Computed values

compound & symmetry & system & measured & theory & mean atomic volume [A^3/atom] \\
\hline
Ti2CaSrO6 & R3 & spin polarisation off & - & r²SCAN+rVV10 & 12 \\
AlTi3C & Pm-3m & - & - & r²SCAN & 14 \\
Sn3Ge2C & P3m1 & biaxial ε∥ = -2.4%, (0001) plane & - & optB88-vdW & 24 \\
BiAgS2 & R-3m & - & BiAgS2 (P-3m1): volume = 22.79 Å³/atom (diffraction) & r²SCAN & 22 \\
V6Sr10O25 & P-6 & - & - & r²SCAN & 16 \\
ZnNi3O4 & I4/mmm & - & - & r²SCAN & 9 \\
B2 GaCo & - & - & volume = 11.92 Å³/atom (diffraction) & AM05 & 11 \\
zinc-blende BP & F-43m & -3% biaxial strain in the (111) plane & unstrained BP (F-43m): volume = 11.77 Å³/atom (diffraction) & PET-MAD-S 1.6 (machine-learned potential) & 11 \\
Dy2Ge2O7 & P2_1/c & - & - & r²SCAN & 12 \\
Mn3Cr3BP2 & P-62m & - & - & GGA-PBE & 11 \\
SnZr & F-43m & - & - & HSE & 36 \\
ZnAg2Mg & Fm-3m & - & volume = 16.78 Å³/atom (diffraction) & r²SCAN & 17 \\
NHF6 & I-4m2 & - & - & r²SCAN+rVV10 & 15 \\
Na2Sr(AsO4)F & I4/mcm & - & - & r²SCAN & 13 \\
A-type Ce2O3 & - & - & Ce2O3 (P321): volume = 15.80 Å³/atom (diffraction) & r²SCAN & 16 \\
RbKNb2O6 & Pma2 & 2 + 2 superlattice & - & GGA-PBE & 16 \\
Hf2CS MAX phase & - & - & - & r²SCAN & 15 \\
SiC & Imm2 & - & SiC (R3m): volume = 10.33 Å³/atom (diffraction) & WC & 11 \\
Be2PtOs & Fm-3m & - & - & r²SCAN & 11 \\
Rb & Im-3m & -1.6% biaxial strain in the (001) plane & unstrained Rb (Im-3m): volume = 88.70 Å³/atom (90 K, diffraction) & PBE+SOC & 73 \\
SCl2 & Aea2 & - & - & r²SCAN+rVV10 & 28 \\
GaCu2Ti & Fm-3m & - & - & LDA & 13 \\
CdPbSe2 & R-3m & - & - & r²SCAN+rVV10 & 26 \\
Re2Mg2Si2C & I4/mmm & - & - & r²SCAN & 16 \\